Simulation summary

* NiAgSn6 (space group R-3): r2SCAN meta-GGA ε_2 at 0.5 eV excluding the intraband (Drude) term 130, ε_2 at 0.75 eV excluding the intraband (Drude) term 93, ε_2 at 1 eV excluding the intraband (Drude) term 86, ε_2 at 1.25 eV excluding the intraband (Drude) term 69, ε_2 at 1.5 eV excluding the intraband (Drude) term 52, ε_2 at 2 eV excluding the intraband (Drude) term 27
* Rb2NaPdF6 (rubidium sodium palladium fluoride) (space group I4/mmm): r2SCAN meta-GGA mean Bader effective charge Q_B of Rb 0.91 e, mean Bader effective charge Q_B of Na 0.90 e, mean Bader effective charge Q_B of Pd 1.59 e, mean Bader effective charge Q_B of F -0.72 e
* interface between Ce(111) and anti-CdI2-structured Ta2C(01−12): r²SCAN+rVV10 interface separation energy 3.27 J/m^2, work of adhesion (limited to the metal's work of cohesion) 2.87 J/m^2, contact angle (CA) 0 degrees, interfacial distance 2.11 Å
* Hf6MnSe2 (hafnium manganese selenide) (space group P-62m): r2SCAN meta-GGA Mn spin moment magnitude (with SOC) 2.10 μB, total spin moment (SOC included) 2.03 μB per formula unit
* V3W3Ge2 (vanadium tungsten germanide) (space group R32), (10-10) face, 5.9 Å thin film: r2SCAN meta-GGA surface energy σ 2.76 J/m^2
* MgAgSb (space group F-43m): DFT (PBEsol) cell volume per atom 22.6 Å³/atom; vs experiment: MgAgSb (I-4c2): volume = 22.27 Å³/atom (diffraction)
* CaTiN2 (calcium titanium nitride) (space group Pna21): r2SCAN meta-GGA spontaneous polarization 90.0 μC/cm², upper bound on the polarization switching barrier 51.8 meV atom⁻¹, upper bound to the double-well depth of the polar distortion 51.8 meV atom⁻¹, upper bound on the ideal switching field 32.5 MV/cm, energy of the nonpolar reference structure relative to the polar phase 51.8 meV atom⁻¹
* KMgP (potassium magnesium phosphide) (space group P4/nmm): r²SCAN+SOC hole-band spin splitting 0.00 meV, valence-band spin-splitting coefficient α 0.00 eV Å, spin-orbit-induced spin splitting in the conduction band 0.00 meV, linear spin-splitting coefficient of the conduction band 0.00 eV Å
* KTlCu2Cl4 (space group I222): HSE06 hybrid DFT theoretical minimum direct energy gap 4.17 eV, theoretical band gap including spin-orbit coupling 3.40 eV, theoretical direct band gap with SOC 3.40 eV
* ordered Al2CSe0.5S0.5 (space group I-4): r2SCAN meta-GGA bulk elastic modulus 115 GPa
* MgHg3Te4 (space group P-43m), Mg vacancy, in the growth that favours it most: r²SCAN+rVV10 with HSE06 band edges (remark: further charges may be stable) E_form (E_F at midgap) 1.09 eV
* ScSbTe3 (space group Pnma), interstitial H: DD-RSH-CAM (+/-) thermodynamic transition level above the valence band edge 0.64 eV, (+/-) thermodynamic transition level below the conduction band edge 0.53 eV